* α-elemental tin (space group Fd$\bar{3}$m), under an applied pressure of 2 GPa: DFT-PBE (remark: without LO-TO splitting) highest optical phonon frequency at Γ 186 1/cm [lab value: Sn (alpha (diamond cubic), Fd-3m): highest zone-centre phonon 196.7 cm⁻¹ (film, 300 K, Raman mapping)]
* Zn2PI, sheet, two layers, parallel, I over P: PBE+D3 computed lowest direct band-gap energy E$_{dir}$ 0.720 eV
* LuMn$_2$ (space group Cmcm), double counting: fixed, kelvin: 600: PBEsol+DMFT at 600 K with a fixed double counting percentage of magnetic-ion-derived states at the poorer edge of the DMFT gap E$_g$, reported as 0 if E$_g$ is zero or set by a wide band 0.0 %, mean persistent Mn moment (DMFT) 2.9 μB
* fluorite-type lanthanum dihydride (space group Fm$\bar{3}$m): DFT-r2SCAN room-temperature resistivity 21.7 μΩ·cm [lab value: resistivity 30 μΩ cm (295 K)]
* Co3Ni2Pt (space group C2/m), double counting: fixed, kelvin: 600: PBEsol+DMFT at 600 K with a fixed double counting percentage of magnetic-ion-derived states at the poorer edge of the DMFT gap E$_g$, reported as 0 if E$_g$ is zero or set by a wide band 0.0 %
* Mg$_2$SeS (space group R$\bar{3}$m): r2SCAN+rVV10 V/N 18.8 A^3/atom
* 6H-carborundum (space group P6$_3$mc): DFT-PBEsol frequency of the lowest Γ-point optical mode (negative values denote imaginary frequencies) 139.7 1/cm, average κ$_L$ at 300 K 363.3 W m⁻¹ K⁻¹, κ$_L$ (⊥ c, 300 K) 413.8 W m⁻¹ K⁻¹, κ$_L$ along the c axis at 300 K 262.2 W m⁻¹ K⁻¹, directionally averaged lattice thermal conductivity at 300 K without isotope scattering 409.7 W m⁻¹ K⁻¹ [lab value: thermal conductivity 4.9 W/(cm K) (6H, 300 K), thermal conductivity 490 W/(m K) (6H, in the basal plane, 298 K), thermal conductivity 273 W/(m K) (6H, single crystal, along c, 300 K, semi-insulating)]
* NaFe4As4 (space group P4mm): DFT-r2SCAN V/N 21.4 A^3/atom
* Pt$_3$CoGeSi$_3$ (space group Pm): r2SCAN+rVV10 computed E$_g$ 0.00 eV
* Li2BiSbO6 (space group P4/m): MACE-MPA-0 (machine-learned potential) frequency of the lowest Γ-point optical mode (negative values denote imaginary frequencies) -197.7 1/cm
* LaIrSi$_3$ (space group I4mm): DFT-r2SCAN DOS near E$_F$ (about ±0.2 eV) 0.304 states/eV per atom
* dolomite-type SrMg(CO$_3$)$_2$: DFT-HSE06 computed minimum direct energy gap 7.27 eV
* monoclinic aluminium niobate, +4.5% biaxial strain parallel to (100): HSE06@PBE computed E$_g$ 5.34 eV
* PbBrI (space group P3m1), sheet, 1 layer: DFT (LDA) cleavage energy E$_{cl}$ 0.13 J/m^2
* MgHfH$_4$ (space group P4/mmm): DFT-r2SCAN mass per unit volume 6.69 g/cm3, atomisation energy per atom 3.27 eV atom⁻¹, Fermi-level density of states 0.163 per eV per atom
* LiInSnO$_4$ (space group Imma): DFT-HSE06 total magnetic moment per atom 0.00 μB/atom
* ZnMn3Se4 (space group Pmn21): DFT-r2SCAN mass per unit volume 4.63 g/cm3, decomposition energy (negative if stable) 11 meV/atom, atomisation energy per atom 3.57 eV atom⁻¹
* mercury selenogallate (space group I$\bar{4}$), in the unit cell of HgGa$_2$S$_4$: DFT-PBEsol electron effective mass m* 0.10 m_e
* KNaH2 (space group P4/mmm): PET-OMAD-S (machine-learned potential) V/N 18.3 A^3/atom
* Gd$_2$AuGe$_6$ (space group C2/m): DFT-r2SCAN largest site-resolved magnetic moment 7.09 μB, saturation magnetization 0.00 T, unsigned degree of spin polarisation at E$_F$ 0.0 %, energy of the lowest non-ferromagnetic order relative to the ferromagnetic state -7 meV per magnetic atom
* LiMnFeO$_3$ (space group C222$_1$): DFT-r2SCAN mass per unit volume 3.99 g/cm3, decomposition energy (negative if stable) 14 meV/atom, atomisation energy per atom 4.92 eV atom⁻¹
* lithium fluoride (space group Fm$\bar{3}$m): DFT-HSE06 computed E$_g$ 11.60 eV [lab value: band gap 13.7 eV (single crystal, optical absorption)]
* Hf2TiCN2 (space group P-3m1): PW91 DOS near E$_F$ (about ±0.2 eV) 0.338 states/eV per atom
* CsLuCdTe$_3$ (space group Cmcm): r2SCAN+rVV10 computed Kane energy at the minimum direct band gap 0.03 eV, computed blueshift of the optical absorption onset from the electronic band gap 0.40 eV